Compound & Space group & System & Method & Result & measured \\
\hline
Y(BH$_{4}$)Br$_{2}$ & No. 44 & - & r2SCAN & electronic contribution to the dielectric constant from r2SCAN 3.33 & - \\
SbNTeO$_{7}$ & No. 5 & element: O & r²SCAN, with a core hole & mean E$_{B}$(O 1s) with the core hole included 529.07 eV & - \\
MoWC$_{2}$ & No. 164 & - & LDA & volume 10.2 Å³ per atom & - \\
Sr2ZnP2 & Pmmn & - & HSE06 & net magnetization 0.00 μ_B/atom & - \\
titanium & No. 225 & (111) in-plane biaxial strain of -0.8% & PET-OMAD-S (machine-learned potential) & volume 16.5 Å³ per atom & unstrained Ti (P63/mmc): volume 17.64 Å³/atom (diffraction) \\
calcium carbide(001) surface & No. 63 & 11.9 Å thick layer & PBE & electron work function 2.40 eV & - \\
InAl$_{2}$P$_{2}$Sb & No. 119 & - & PET-OMAD-S (machine-learned potential) & B$_{0}$ 65 GPa & - \\
TiAl$_{2}$Ge & No. 139 & - & r2SCAN & net magnetization 0.00 μ_B/atom & - \\
TlTmS$_{2}$ & No. 166 & - & r2SCAN & formation energy per atom -1.73 eV/atom & - \\
hcp hafnium & - & under +3% shear between [0001] and [11$\bar{2}$0] & r2SCAN & frequency of the lowest Γ-point optical mode (negative values denote imaginary frequencies) 82.11 cm⁻¹ & - \\
sulvanite copper niobium selenide & No. 215 & temperature: 300 & Boltzmann equation in PET-OMAD (on a structure that the potential relaxed and DFT didn't) & Tr(κ$_{L}$)/3 at 300 K (BTE, ML interatomic potential) 5.22 W/(m K) & - \\
NaAuSn & No. 62 & - & r2SCAN & logarithmic average phonon frequency ω$_{log}$ in r2SCAN 7.2 meV; λ$_{ep}$⟨(ħω)²⟩ with the r²SCAN functional 36 meV² & - \\
K$_{9}$Te & No. 129 & - & r2SCAN & crystallographic density D$_{x}$ 1.16 g/cm^3; E$_{hull}$ (compound itself excluded from the hull) 44 meV atom⁻¹; E$_{coh}$ per atom 1.32 eV/atom; electronic density of states at the Fermi level N(E$_{F}$) 0.54 per eV per atom & - \\
Pd$_{2}$Se$_{2}$S & No. 36 & - & HSE06 with spin-orbit coupling & offset of the lowest direct bandgap above the fundamental bandgap (HSE06 hybrid functional with spin–orbit interaction) 0.16 eV; E$_{g}$(HSE06) − E$_{g}$(HSE06+SOC) 0.00 eV & - \\
KCdPO$_{4}$ & No. 173 & - & a hybrid's calculation of manganese's light (HSE06 ΔSCF on r²SCAN+U's structure, scaled to measurement) & E$_{em}$(Mn²⁺) 2.19 eV & - \\
lead metagermanate & No. 221 & - & r2SCAN & volume 11.3 Å³ per atom & PbGeO3 (R-3): volume 17.08 Å³/atom (293 K, diffraction) \\
anti-Ruddlesden–Popper Ba4As2O & I4/mmm & - & r2SCAN & average effective mass of the heavier carrier 0.48 m_e & - \\
Na2CaMgF6 & R3 & - & r²SCAN0 & volume 12.8 Å³ per atom & - \\
CuHg$_{2}$Se & No. 166 & - & r²SCAN+rVV10 & formation energy per atom 0.02 eV/atom & - \\
Hf$_{3}$Zr$_{3}$ReBi$_{2}$ & No. 189 & - & isotropic Eliashberg theory in PBEsol & T$_{c}$ (isotropic Migdal–Eliashberg) 9.8 K & - \\
K2AgHgCl6 & P21/c & - & r²SCAN+rVV10 & volume 26.6 Å³ per atom & - \\
lithium aluminum telluride & No. 92 & - & HSE06 & theoretical VBM–CBM gap 2.72 eV & - \\
VMnRh$_{2}$ & No. 225 & double counting: fixed, kelvin: 600 & PBEsol+DMFT at 600 K with a fixed double counting, paramagnetic & band gap of the paramagnetic state from DMFT 0.0 eV; DMFT long-time local moment along one axis in the paramagnetic state, maximum over sites 3.9 μB; max. local √⟨m_z²⟩ (DMFT) 3.97 μB & - \\
MgCl2·H2O & P21 & - & HSE06 & theoretical smallest valence-to-conduction band separation at the same k-point 6.77 eV & - \\
L12 Au$_{3}$Pd & - & - & r2SCAN & mean Fermi velocity ⟨v$_{F}$⟩ 9.399 10⁵ m/s; orientationally averaged unscreened plasma frequency 7.302 eV; direction-averaged resistivity scaling figure of merit (ρ$_{0λ}$) 9.889 10⁻¹⁶ Ω m² & - \\
NbMo$_{3}$S$_{8}$ & No. 25 & under +3% shear between [100] and [001] & LDA & density of states within about 0.4 eV of the Fermi energy 0.242 states/eV per atom; elastic strain energy 4.087 meV atom⁻¹; τ$_{shear}$ 2.522 GPa & - \\
lithium strontium manganese hydride (LiSr2MnH6) & Fm-3m & - & PBE & crystallographic density D$_{x}$ 3.82 g/cm^3; E$_{coh}$ per atom 2.65 eV/atom & - \\
Ag$_{5}$Cl$_{7}$ & No. 1 & - & HSE06 & net magnetization 0.00 μ_B/atom & - \\
TaGe3 & I4/mmm & - & PBEsol & formation energy per atom 0.18 eV/atom & - \\
HfWNbC$_{3}$ & No. 156 & - & PBEsol & formation energy per atom -0.53 eV/atom & - \\
MgIrSb & No. 216 & hydrogen interstitial & r2SCAN & binding energy for single-H insertion -0.20 eV; volume change on inserting one H atom 3.8 Å^3; change in total magnetization of the cell upon insertion of one H atom 0.00 μB & - \\
ZrSc2B6 & R-3m & - & LDA & volume 9.7 Å³ per atom & - \\